Computed values

| Compound | Space group | Case | Functional | Result | experiment |
|---|---|---|---|---|---|
| chalcopyrite CuBSe2 | I-42d | - | r²SCAN+SOC | undoped conductivity over relaxation time (a, 900 K) 0.00016 ×10¹⁸ per Ω m s; undoped conductivity over relaxation time (c, 900 K) 0.00013 ×10¹⁸ per Ω m s | - |
| X2-Lu2SiO5 | C2/c | (11-1) surface | DFT-r2SCAN | surface energy 1.32 J/m2 | - |
| La6IrSe5 | C2/m | - | r²SCAN+rVV10 | elastic constant (C44) 35.7 GPa | - |
| barium yttrium tantalate | C2/m | - | DFT-HSE06 | calculated smallest direct gap 5.088 eV | Ba2YTaO6 (Fm-3m): band gap 4.6 eV (powder, diffuse reflectance) |